{"compound": "Ga2Zr3", "space_group": "#127", "method": "r2SCAN", "V/N [Å3/atom]": 20, "measured": "volume = 19.94 Å³/atom (diffraction)"}
{"compound": "Mg2HfO4", "space_group": "C2/m", "system": "electrons", "method": "HSE06 + spin-orbit coupling", "Seebeck coefficient (1e+18 cm⁻³ doping, 600 K) [μV K⁻¹]": -508, "Seebeck coefficient (1e+19 cm⁻³ doping, 600 K) [μV K⁻¹]": -312, "Seebeck coefficient (1e+20 cm⁻³ doping, 600 K) [μV K⁻¹]": -137, "Seebeck coefficient (1e+21 cm⁻³ doping, 600 K) [μV K⁻¹]": -43}
{"compound": "Au3Cu2Ge", "space_group": "#123", "system": "point defect As_Ge, 1 in every 4 substituted", "method": "AM05", "remark": "doubtful", "density of states N(E) averaged over approximately EF ± 0.4 eV [states/eV per atom]": 0.341}
{"compound": "O7SnSrTa2", "space_group": "#119", "method": "r2SCAN", "mass per unit volume [g/cm3]": 6.91}
{"compound": "Cu2ZnGeSe4", "space_group": "I-4", "method": "r2SCAN", "ΔEf [eV/atom]": -0.4}
{"compound": "dimolybdenum boride (101)/niobium pentoxide (100) junction", "method": "r²SCAN+rVV10", "shortest nearest-neighbor distance across the interface [Å]": 1.97, "interfacial dipole [eV]": -1.18}
{"compound": "ZrTiPd2", "space_group": "P4/mmm", "system": "(110) surface, 8.7 Å film", "method": "HSEsol", "calculated VBM–CBM gap [eV]": 0.0}
{"compound": "CuCd2GaSe4", "space_group": "I-4", "system": "-3.6% biaxial strain in the (110) plane, other dimensions held", "method": "r2SCAN", "lowest ω_opt(Γ) (< 0 if imaginary) [1/cm]": 35.75}
{"compound": "Al3Co(0001) surface", "space_group": "#194", "system": "3.7-Å-thick slab", "method": "HSE06", "remark": "doubtful: it includes the strain energy of another functional's geometry", "surface energy γ [J/m²]": 1.8}
{"compound": "CNNaO", "space_group": "#160", "system": "+2.4% isotropic strain within the (0001) plane", "method": "SevenNet-0 (machine-learned potential)", "V/N [Å3/atom]": 15, "measured": "unstrained CNNaO (R3m): volume = 13.93 Å³/atom (diffraction)"}
{"compound": "C18H34B2FeN2", "space_group": "#2", "method": "r²SCAN+rVV10", "EFG tensor eigenvalue Vzz for N [×10²¹ V/m²]": -5.35, "ηQ(N)": 0.08, "absolute value of eQV_zz/h at the nitrogen nucleus [MHz]": 2.65, "highest-frequency N NQR line [MHz]": 2.03, "EFG tensor eigenvalue Vzz for Fe [×10²¹ V/m²]": 11.7, "ηQ(Fe)": 0.05}
{"compound": "3R-MoS2", "space_group": "R3m", "system": "+2% uniaxial strain along [1-100], other dimensions held", "method": "r²SCAN+D3(BJ)", "lowest ω_opt(Γ) (< 0 if imaginary) [1/cm]": 284.0}
{"compound": "CCoMgSc2", "space_group": "#123", "method": "r2SCAN", "ΔEf [eV/atom]": -0.3}
{"compound": "Y3AlO6", "space_group": "Cmc21", "system": "Cl on O's site, site 4a at 0 0.45 0.71, in the growth that favours it most", "method": "r²SCAN with HSE06 band edges", "formation energy E_f of the defect with charge +1 for a Fermi level at the top of the valence band [eV]": -2.01, "formation energy E_f of the defect with charge 0 for a Fermi level at the top of the valence band [eV]": 3.10, "formation energy E_f of the defect with charge -1 for a Fermi level at the top of the valence band [eV]": 8.34}
{"compound": "Ga7AlO12", "space_group": "P-1", "system": "Al vacancy", "method": "r²SCAN with HSE06 band edges", "number of unpaired electrons in the -2 charge state": 1, "number of unpaired electrons in the -3 charge state": 0.00}
{"compound": "In2AlSb3", "space_group": "I-4m2", "system": "at 600 K", "method": "r²SCAN+rVV10", "κph ∥ a [W/(m·K)]": 5.6, "κL,b [W/(m·K)]": 5.6, "lattice thermal conductivity along the c axis [W/(m·K)]": 3.4}
{"compound": "Al6Cd4MoO16", "space_group": "#217", "method": "r2SCAN", "ΔE_hull [meV/atom]": 39, "cohesive energy per atom [eV/atom]": 5.36, "mass per unit volume [g/cm3]": 4.10}
{"compound": "WSTe", "space_group": "P63mc", "system": "sheet, 1 layer", "method": "optB88-vdW", "calculated VBM–CBM gap [eV]": 1.1}
{"compound": "PbFCl-type FNdSe", "method": "HSE06", "magnetization M [μB per atom]": 1.0}
{"compound": "AlBe2LiS4", "space_group": "#82", "method": "r2SCAN", "mass per unit volume [g/cm3]": 2.24, "signed distance to the hull of all other phases (positive above) [meV/atom]": 44, "cohesive energy per atom [eV/atom]": 4.38}
{"compound": "Cr3BS6", "space_group": "Pnma", "method": "r²SCAN+rVV10", "ΔEf [eV/atom]": -0.9}
{"compound": "Be in place of Ge or Si at the interface of Si0.5Ge0.5 on Si(110)", "system": "1.19×10¹⁴ per cm²", "method": "HSE06", "remark": "the alloy is an ordered stand-in", "E(Si site, interior of Si) − E(main interface site) [eV]": 0.64, "energy change on moving the impurity from the main interface site to the Si site in the second atomic layer of Si0.5Ge0.5 [eV]": 0.00, "energy change on moving the impurity from the main interface site to the Ge site in the second atomic layer of Si0.5Ge0.5 [eV]": 0.06, "dopant energy on the Si sublattice deep inside Si0.5Ge0.5, relative to the primary interface site [eV]": -0.08}
{"compound": "Co4Ni3(017) surface", "space_group": "#71", "system": "terminated by Co4Ni3 over Co4Ni3", "method": "r2SCAN", "surface energy γ [J/m²]": 2.3}
{"compound": "BaN2Si", "space_group": "#64", "system": "point defect V_Si", "method": "HSE06", "(+4/+3) charge transition level above the VBM [eV]": 0.59, "(+4/+3) charge transition level below the CBM [eV]": 3.54, "(+1/0) charge transition level above the VBM [eV]": 1.63, "(+1/0) charge transition level below the CBM [eV]": 2.49, "(0/-3) charge transition level above the VBM [eV]": 1.81, "(0/-3) charge transition level below the CBM [eV]": 2.31}
{"compound": "Ca3Sr11", "space_group": "#71", "method": "r2SCAN", "nearest-neighbour spacing d(Sr–Sr) [Å]": 3.85, "Sr–Ca nearest-neighbor distance [Å]": 4.07}
{"compound": "FeSi2Ta2", "space_group": "#127", "method": "PET-OMat-S (machine-learned potential)", "bulk elastic modulus [GPa]": 205}
{"compound": "FeMnSi2", "space_group": "#123", "method": "r2SCAN", "D(EF) [per eV per atom]": 0.41}
{"compound": "C8H6N6NiZn", "space_group": "C2/c", "method": "r²SCAN+rVV10", "modulus of elasticity in shear [GPa]": 6.9, "Young's modulus of elasticity [GPa]": 18.7, "Poisson's ratio": 0.35, "mass per unit volume [g/cm3]": 1.81, "bulk modulus B [GPa]": 14.7, "A^U": 5.4}
{"compound": "PdSiZr", "space_group": "#62", "method": "r2SCAN", "average Zr Bader charge [e]": 1.60, "average Pd Bader charge [e]": -0.95, "average Si Bader charge [e]": -0.65}
{"compound": "CaN2Zr", "space_group": "#166", "system": "+1% isotropic strain within the (0001) plane", "method": "r2SCAN", "calculated smallest direct gap [eV]": 1.501}
{"compound": "Al8Pd2Sr", "space_group": "#12", "method": "r2SCAN", "bulk elastic modulus [GPa]": 92}
{"compound": "CaCu3F12Rb2", "space_group": "#12", "method": "r2SCAN", "magnetization M [μB per atom]": 0.1}